Calculations on SnRhAgS3 (Cmcm, no. 63) with DFT (r2SCAN) yield a mean Bader effective charge Q_B of Ag of 0.20 e, a mean Bader effective charge Q_B of Rh of 0.64 e, a mean Bader effective charge Q_B of Sn of 1.08 e and a mean Bader effective charge Q_B of S of -0.64 e.
With DFT (r2SCAN), we obtain for Pt4Au2Si7 (C2/m) a N(E_F) with SOC of 0.17 per eV per atom.
Calculations on Ag2Mg7 (P-3m1, no. 164) with DFT (r2SCAN) yield a Fermi-level density of states of 0.29 per eV per atom.
With r2SCAN+D3(BJ), we obtain for a neutral Hg monovacancy (next to 1 S and 3 Te) in Zn4Hg2STe5 (Cm, no. 8) (36-atom simulation cell, with respect to the elemental phases) (remark: doubtful: it includes the strain energy of another functional's geometry) an energy of formation of 1.86 eV.
Calculations on GaMn3Ni2O8 (P2/c, no. 13) with PBE+U yield a magnetic moment of 0.57 μB per atom.
With DFT (r2SCAN), we obtain for CaPdAs (Pnma) an As NQCC (absolute value) of 53.6 MHz and a highest ν_NQR(As) of 27.3 MHz.
Calculations on AgAu2Sb (P4/mmm, no. 123) with DFT (r2SCAN) yield a N(E_F) with SOC of 0.36 per eV per atom.
Calculations on n-type conduction in stannite-type CZGeSe with r2SCAN with spin–orbit coupling (remark: The undoped crystal's own electrons and holes change the coefficient by 10 μV/K or more up to 10¹⁸ per cm³ at 300 K, up to 10¹⁹ at 600 K and up to 10²⁰ at 900 K, and the second set's often at heavier doping and lower temperature too. Those values hang on the gap, and on giving electrons and holes the same relaxation time. r2SCAN usually makes a gap too narrow. HSE06 gives these bands a gap of 0.73 eV) yield a peak thermoelectric power factor per relaxation time at room temperature of 4.0 ×10¹⁰ W/(m K² s), a peak thermoelectric power factor per relaxation time at 600 K of 13 ×10¹⁰ W/(m K² s) and a peak thermoelectric power factor per relaxation time at 900 K of 23 ×10¹⁰ W/(m K² s).
Calculations on AuAgSe2 (C2/m, no. 12) with DFT (r2SCAN) yield an unscreened intraband plasma energy of 1.71 eV, a lowest of the three principal unscreened plasma energies of 0.96 eV, a lowest plasmon energy of 8.76 eV, an interband threshold energy E_ib of 0.72 eV, a total solar absorptance of an opaque surface of 56 % and a T_vis of a 10 nm film of 35 %.
Calculations on VNiNa2S4 (P-1, no. 2) with hybrid DFT (HSE06) yield a theoretical smallest direct gap of 1.95 eV.
Calculations on amorphous Si80Mg20 oxynitride with 16% N with r2SCAN+rVV10 (remark: a learned potential made the glass; this method failed its lab check; its conductivities tend to be low) yield an AF thermal conductivity at room temperature of 1.02 W/(m K) and a thermal diffusivity a (T = 300 K) of 0.521 mm²/s.
With DFT (r2SCAN), we obtain for B hopping between interstitial positions in nickel disilicide (Fm-3m, no. 225) (fluorite-type) an E_m (along [1 0 0] and possibly other directions) of 0.12 eV.
With DFT (r2SCAN), we obtain for Ti4Ca4O11(1 -1 1) surface (P1, no. 1) a specific surface energy of 1.12 J m⁻².
Calculations on Sr3LaV4O12 (I4/m) with r2SCAN+U yield a V NQCC (absolute value) of 3.68 MHz and a highest ν_NQR(V) of 0.742 MHz.
With PET-OMat-S (machine-learned potential), we obtain for body-centered cubic metallic silver an atomic volume of 17.9 Å3/atom. Experimentally, Ag (Fm-3m) has a volume of 17.06 Å³/atom (diffraction).
Calculations on C13H16N2O6S (P1) with r2SCAN with spin–orbit coupling yield a valence-band spin splitting of 0.00 meV and a conduction-band spin splitting Δ_c of 0.00 meV.
With r2SCAN with spin–orbit coupling, we obtain for Rh2MnTi (P4/mmm, no. 123) a Ti orbital magnetic moment (spin quantization axis along c) of -0.010 Bohr magnetons.
With DFT (r2SCAN), we obtain for V4Ni2N (Fd-3m) a V_zz(Ni) of -4.11 ×10²¹ V/m², an asymmetry parameter η of the Ni EFG tensor of 0.15, a Ni NQCC (absolute value) of 16.1 MHz, a highest ν_NQR(Ni) of 8.09 MHz, a V_zz(N) of 0.23 ×10²¹ V/m² and an asymmetry parameter η of the N EFG tensor of 0.15.
With DFT (r2SCAN), we obtain for Cd4CuNiLa2 (Amm2, no. 38) an imaginary dielectric function ε_2 (interband only) at 0.5 eV of 47, an imaginary dielectric function ε_2 (interband only) at 0.75 eV of 36, an imaginary dielectric function ε_2 (interband only) at 1 eV of 30, an imaginary dielectric function ε_2 (interband only) at 1.25 eV of 25, an imaginary dielectric function ε_2 (interband only) at 1.5 eV of 22 and an imaginary dielectric function ε_2 (interband only) at 2 eV of 30.
With DFT (r2SCAN), we obtain for TiAcAsO2 (Cmcm, no. 63) (at 300 kelvin) (remark: metallic, and in good metals electrons carry most of the heat; the lattice part leaves out scattering by electrons, so may be too high) a lattice thermal conductivity κ_L of 3.7 W/(m K), a phonon thermal conductivity of the isotopically pure crystal of 3.7 W/(m K), a phonon thermal conductivity κ_ph in grains of size 100 nm of 2.7 W/(m K), a phonon thermal diffusivity D_ph of 1.8 mm²/s, a volumetric heat capacity at constant volume of 2.13 MJ/(m³ K) and a heat-capacity-weighted anharmonic linewidth (% of frequency) of 2.9.
With DFT (r2SCAN), we obtain for SnGaIrCa (C2/m, no. 12) a real part ε_1 of the complex permittivity for 633 nm light of -3.4 and an absorptive part ε_2 of the complex permittivity for 633 nm light of 15.
Calculations on n-type conduction in AuSeO3 (P-1, no. 2) with r2SCAN with spin–orbit coupling (remark: The undoped crystal's own electrons and holes change the coefficient by 10 μV/K or more up to 10¹⁸ per cm³ at 900 K, and the second set's often at heavier doping and lower temperature too. Those values hang on the gap, and on giving electrons and holes the same relaxation time. r2SCAN usually makes a gap too narrow. HSE06 gives these bands a gap of 2.17 eV) yield a Seebeck coefficient (1e+18 cm⁻³ doping, 600 K) of -762 μV K⁻¹, a Seebeck coefficient (1e+19 cm⁻³ doping, 600 K) of -564 μV K⁻¹, a Seebeck coefficient (1e+20 cm⁻³ doping, 600 K) of -366 μV K⁻¹ and a Seebeck coefficient (1e+21 cm⁻³ doping, 600 K) of -175 μV K⁻¹.
Calculations on γ-erbium pyrosilicate with DFT (r2SCAN) yield a specific heat capacity at constant volume c_V (T = 298 K) of 0.373 kJ/(kg K).
With DFT (r2SCAN), we obtain for GaCuPd4 (Cmmm, no. 65) a spectral reflectance R(λ) at 450 nm of 52 %, a spectral reflectance R(λ) at 550 nm of 58 %, a spectral reflectance R(λ) at 633 nm of 64 % and a spectral reflectance R(λ) at 650 nm of 65 %.
With DFT (r2SCAN), we obtain for Y2Au2In (P4/mbm) a total e–ph coupling constant of 0.59, a relative contribution of the three lowest phonon branches to λ of 27 %, a critical temperature for superconductivity of 1.2 K, an anisotropic T_c of 1.5 K, a superconducting transition temperature from the McMillan formula of 1.4 K and an Allen-Dynes superconducting critical temperature of 1.5 K.
Calculations on Bi3EuO4Cl3 (I4mm, no. 107) with r2SCAN+rVV10 yield a Eu 5d orbital occupancy per atom of 1.0, a europium 5d band centre (filled states only, Fermi level at zero) of -5.22 eV, a Eu 4f orbital occupancy per atom of 6.6, a europium 4f band centre (filled states only, Fermi level at zero) of -0.48 eV, a Bi 6s orbital occupancy per atom of 1.8 and a bismuth 6s band centre (filled states only, Fermi level at zero) of -11.47 eV.
Calculations on In9Ir4Sc11 (Cmmm, no. 65) with DFT (r2SCAN) yield a magnetic moment of 0.03 μB per atom.
Calculations on HfUS4 (Imma, no. 74) with hybrid DFT (HSE06) yield a theoretical smallest direct gap of 1.59 eV.
Calculations on orthominasragrite (VO(SO4)·5H2O) with r2SCAN+U+rVV10 yield an electron DOS mass m_de of 19 m_e, an effective conduction band density of states (300 K) of 2.1e+21 per cm³, an energy separation to the next conduction band of the same spin of 0.00 eV, an energy offset to the CBM of the other spin channel of 0.76 eV, a DOS effective mass m*_DOS (holes) of 18 m_e and a VB effective density of states at room temperature of 2e+21 per cm³.
With DD-r2SCANH, we obtain for HfZrTiS6 (P3m1) a theoretical smallest direct gap of 1.262 eV.
Calculations on Rh2MnNa2Se6 (C2/m, no. 12) with DFT (r2SCAN) yield a shortest Mn–Se bond length of 2.50 angstrom, a shortest Rh–Se bond length of 2.50 angstrom and a shortest Na–Se bond length of 2.98 angstrom.
Calculations on Al5Ni3PtIr (P4mm, no. 99) (+2.4% biaxial strain parallel to (001), zero out-of-plane strain) with DFT-PBEsol yield a density of states within about 0.2 eV of the Fermi energy of 0.363 states/eV per atom, an E_strained − E_unstrained of 16.97 meV atom⁻¹ and a mean biaxial stress (tension positive) of 8.699 GPa.